{"compound": "orthorhombic RuB₂", "method": "DFT (r2SCAN)", "300 K volume [A^3/atom]": 9.05, "crystal density (300 K) [g/cm³]": 7.50, "static bulk modulus B_0 [GPa]": 293, "B(0 K) [GPa]": 285, "B(300 K) [GPa]": 282, "C_p(300 K) [J/(mol K)]": 49.8, "observed": "volume = 8.97 Å³/atom (diffraction), density = 7.567 g/cm³ (X-ray), bulk modulus = 281 GPa (X-ray diffraction under pressure)"}
{"compound": "MgNb2O6", "space_group": "Pbcn", "method": "DFT (r2SCAN)", "300 K volume [A^3/atom]": 11.47, "crystal density (300 K) [g/cm³]": 4.93, "static bulk modulus B_0 [GPa]": 149, "B(0 K) [GPa]": 145, "B(300 K) [GPa]": 143, "C_p(300 K) [J/(mol K)]": 167.4, "observed": "volume = 11.31 Å³/atom (diffraction), density = 5.04 g/cm³ (columbite)"}
{"compound": "α-quartz-type GaAsO4", "space_group": "P3121", "method": "DFT (r2SCAN)", "300 K volume [A^3/atom]": 13.93, "crystal density (300 K) [g/cm³]": 4.14, "static bulk modulus B_0 [GPa]": 36, "B(0 K) [GPa]": 36, "B(300 K) [GPa]": 35, "C_p(300 K) [J/(mol K)]": 106.2, "observed": "volume = 13.63 Å³/atom (293 K, diffraction), density = 4.2 g/cm³ (hexagonal, calculated from X-ray cell), heat capacity = 118.26 J/(mol K) (298 K)"}
{"compound": "LaCrOS2", "space_group": "Pnma", "method": "DFT (r2SCAN)", "300 K volume [A^3/atom]": 17.87, "crystal density (300 K) [g/cm³]": 5.04, "static bulk modulus B_0 [GPa]": 97, "B(0 K) [GPa]": 95, "B(300 K) [GPa]": 92, "C_p(300 K) [J/(mol K)]": 110.0, "observed": "volume = 17.41 Å³/atom (diffraction)"}
{"compound": "HfZrO4", "space_group": "P-1", "method": "DFT (r2SCAN)", "300 K volume [A^3/atom]": 11.77, "crystal density (300 K) [g/cm³]": 7.84, "static bulk modulus B_0 [GPa]": 188, "B(0 K) [GPa]": 191, "B(300 K) [GPa]": 193, "C_p(300 K) [J/(mol K)]": 114.0}
{"compound": "Sc₂S₃", "space_group": "Fddd", "method": "DFT (r2SCAN)", "300 K volume [A^3/atom]": 21.61, "crystal density (300 K) [g/cm³]": 2.86, "static bulk modulus B_0 [GPa]": 62, "B(0 K) [GPa]": 60, "B(300 K) [GPa]": 59, "C_p(300 K) [J/(mol K)]": 113.0, "observed": "density = 2.91 g/cm³"}
{"compound": "BaPtSi", "space_group": "P2₁3", "method": "DFT (r2SCAN)", "300 K volume [A^3/atom]": 25.04, "crystal density (300 K) [g/cm³]": 7.97, "static bulk modulus B_0 [GPa]": 81, "B(0 K) [GPa]": 80, "B(300 K) [GPa]": 78, "C_p(300 K) [J/(mol K)]": 71.1}
{"compound": "wurtz-stannite Cu₂FeSiS₄", "method": "DFT (r2SCAN)", "300 K volume [A^3/atom]": 18.08, "crystal density (300 K) [g/cm³]": 3.90, "static bulk modulus B_0 [GPa]": 85, "B(0 K) [GPa]": 83, "B(300 K) [GPa]": 82, "C_p(300 K) [J/(mol K)]": 176.8, "observed": "density = 3.85 g/cm³ (orthorhombic, calculated from X-ray cell)"}